{"formula": "NpHO", "sg": "R3̄m", "xc": "r2SCAN meta-GGA", "mean electron mass [electron masses]": 1.90}
{"formula": "BaPdBi₃", "sg": "Pmn2₁", "xc": "r2SCAN+rVV10", "states at Fermi level with spin-orbit coupling [per eV per atom]": 0.50}
{"formula": "gamma-Y₂Si₂O₇", "sg": "P2₁/c", "xc": "DFT (PBEsol)", "lowest optical phonon at the zone centre (negative if imaginary) [cm⁻¹]": 65.41, "mean electronic relative permittivity": 3.321, "long-wavelength refractive index (mean over directions)": 1.822, "expt.": "Y2Si2O7 (phase not stated): refractive index = 1.738 (at 589 nm, middle principal value)"}
{"formula": "ScRh₃B₂", "sg": "P6/mmm", "xc": "PET-MAD-S 1.6 (machine-learned potential)", "volume [Å³ per atom]": 12.5}
{"formula": "ZrTe₂", "sg": "R3̄m", "xc": "r2SCAN+D4, for the best-conducting or the mean polarisation", "energy of the lowest plasmon for the best-conducting or the mean polarisation [eV]": 0.43}
{"formula": "C15H12BrNO2S", "sg": "P-1", "xc": "r2SCAN+rVV10", "field gradient Vzz (N) [×10²¹ V/m²]": -8.05, "field gradient's asymmetry (N)": 0.19, "quadrupole coupling size (N) [MHz]": 3.98, "highest NQR line (N) [MHz]": 3.17, "field gradient Vzz (S) [×10²¹ V/m²]": 16.0, "field gradient's asymmetry (S)": 0.66}
{"formula": "Ba₈Pt₃P", "sg": "R3̄m", "xc": "r2SCAN+rVV10", "density [g/cm³]": 5.18, "energy above competing phases [meV/atom]": 45, "states at Fermi level [per eV per atom]": 0.53}
{"formula": "CoAl₂O₄", "sg": "Fd3̄m", "xc": "r2SCAN+U", "mean field temperature [K]": 24, "Curie Weiss temperature [K]": -58, "expt.": "Curie-Weiss temperature = -109 K (by SQUID magnetometry, on a powder)"}